{"formula": "Cd2SnAs2", "sg": "#164", "xc": "r2SCAN+rVV10", "average volume per atom [Å3/atom]": 24.1}
{"formula": "Sr2CuGe", "sg": "#11", "xc": "DFT-r2SCAN", "average volume per atom [Å3/atom]": 29.2}
{"formula": "ScAlB4", "sg": "#65", "xc": "DFT-r2SCAN", "average volume per atom [Å3/atom]": 9.3}
{"formula": "ErPdSn", "sg": "P-62m", "xc": "DFT-PBEsol", "average volume per atom [Å3/atom]": 21.1}
{"formula": "NaCoHfS3", "sg": "#11", "xc": "DFT-r2SCAN", "average volume per atom [Å3/atom]": 19.6}
{"formula": "Y4C2F", "sg": "#160", "xc": "DFT-HSE06", "average volume per atom [Å3/atom]": 20.3}
{"formula": "Sr3CaPa2N6", "sg": "#12", "xc": "DFT-r2SCAN", "average volume per atom [Å3/atom]": 16.8}
{"formula": "Ba2CaSe3", "sg": "#164", "xc": "DFT (LDA)", "average volume per atom [Å3/atom]": 30.8}
{"formula": "Hf2B3C", "sg": "Imm2", "case": "-2% uniaxial strain along [010]", "xc": "DFT-r2SCAN", "average volume per atom [Å3/atom]": 9.5}
{"formula": "K7Cu3O8", "sg": "#2", "xc": "DFT-r2SCAN", "average volume per atom [Å3/atom]": 17.5}
{"formula": "K2LiMnH6", "sg": "#225", "xc": "DFT-r2SCAN", "average volume per atom [Å3/atom]": 12.3}
{"formula": "CaMg2Ag4Al", "sg": "R-3m", "xc": "DFT-r2SCAN", "average volume per atom [Å3/atom]": 19.9}
{"formula": "CsLiUBr6", "sg": "#163", "xc": "r2SCAN+U", "average volume per atom [Å3/atom]": 40.7}
{"formula": "Sm3Pd2Ge3", "sg": "#63", "xc": "DFT-r2SCAN", "average volume per atom [Å3/atom]": 21.4}
{"formula": "Ba4NiBiO8", "sg": "#65", "case": "+3% [001] uniaxial strain", "xc": "MACE-MPA-0 (machine-learned potential)", "average volume per atom [Å3/atom]": 17.3}
{"formula": "BaGa2S2Te2", "sg": "Cccm", "xc": "PET-MAD-S 1.6 (machine-learned potential)", "average volume per atom [Å3/atom]": 31.4}
{"formula": "CrMn2Rh9", "sg": "#123", "xc": "DFT-r2SCAN", "average volume per atom [Å3/atom]": 13.7}
{"formula": "Mg2CuScS4", "sg": "Fmm2", "xc": "DFT-HSE06", "average volume per atom [Å3/atom]": 22.0}
{"formula": "Ga2GeTe4", "sg": "C2/m", "xc": "HSE12s", "remark": "doubtful: this method may have relaxed the cell to another structure than the given one", "average volume per atom [Å3/atom]": 31.4}
{"formula": "CoNiAgSb4", "sg": "#12", "case": "under biaxial strain of -1% in the (010) plane", "xc": "DFT-r2SCAN", "average volume per atom [Å3/atom]": 20.4}
{"formula": "Zr2BiSb", "sg": "#194", "xc": "r2SCAN+rVV10", "average volume per atom [Å3/atom]": 25.5}
{"formula": "BaZnO2", "sg": "#63", "xc": "DFT-PBEsol", "average volume per atom [Å3/atom]": 15.3, "expt.": "BaZnO2 (P3121): volume 17.00 Å³/atom (diffraction)"}
{"formula": "InNb3Te3", "sg": "#11", "xc": "r2SCAN+rVV10", "average volume per atom [Å3/atom]": 25.1}
{"formula": "C7H5ClN2O3", "sg": "#14", "xc": "r2SCAN+rVV10", "average volume per atom [Å3/atom]": 10.5}